DFT results

Task: estimate the GGA-PBEsol result for CoNi2Pd [P4/mmm].
Answer: elastic constant C12 102.8 GPa, elastic constant C13 183.6 GPa, elastic constant C33 284.9 GPa, elastic constant C44 129.2 GPa, largest spin moment on one atom 1.767 μB and magnetocrystalline anisotropy (positive for an easy axis) -0.035 meV/atom

Q: What does rev-vdW-DF2 give for FeCl2 [R-3m, no. 166]?
A: The elastic constant C12 is 21.76 GPa, the elastic constant C13 is 11.17 GPa, the elastic constant C33 is 34.15 GPa, the elastic constant C44 is 6.52 GPa, the largest spin moment on one atom is 3.498 μB and the Poisson's ratio (Hill average) is 0.281.
Measurements on it find an ordered moment of 4.5 μB (for Fe, neutron diffraction).

Q: What does r2SCAN meta-GGA give for MnIrCoPb [F-43m, no. 216]?
A: The elastic constant C12 is 139.8 GPa, the elastic constant C44 is 79.56 GPa, the largest spin moment on one atom is 3.841 μB, the Poisson's ratio (Hill average) is 0.352, the longitudinal speed of sound in a polycrystal is 4.061 km/s and the transverse speed of sound in a polycrystal is 1.939 km/s.